{"compound": "cubic TaPtTl", "space_group": "F-43m", "method": "r2SCAN meta-GGA", "cell volume per atom [A^3/atom]": 20.6}
{"compound": "antifluorite Li2Se", "space_group": "Fm-3m", "method": "DFT (PBEsol)", "cell volume per atom [A^3/atom]": 17.5, "measured": "volume = 18.05 Å³/atom (diffraction)"}
{"compound": "tetragonal CdSO4", "space_group": "I41/a", "method": "r2SCAN meta-GGA", "cell volume per atom [A^3/atom]": 11.2, "measured": "CdSO4 (Pmn21): volume = 12.12 Å³/atom (diffraction)"}
{"compound": "GdPd4Tl3", "space_group": "Im-3m", "method": "DFT (PBE)", "cell volume per atom [A^3/atom]": 20.2}
{"compound": "orthorhombic ZnGa2O4", "space_group": "Pbam", "method": "r2SCAN meta-GGA", "cell volume per atom [A^3/atom]": 10.8}
{"compound": "tetragonal KMgBi", "space_group": "P4/nmm", "method": "PET-MAD-S 1.6 (machine-learned potential)", "cell volume per atom [A^3/atom]": 33.5}
{"compound": "orthorhombic HfTi2B4", "space_group": "Immm", "method": "r2SCAN meta-GGA", "cell volume per atom [A^3/atom]": 10.3}
{"compound": "monoclinic Rb2GeS3", "space_group": "C2/m", "method": "DFT (PBE)", "cell volume per atom [A^3/atom]": 32.5, "measured": "volume = 30.40 Å³/atom (296 K, diffraction)"}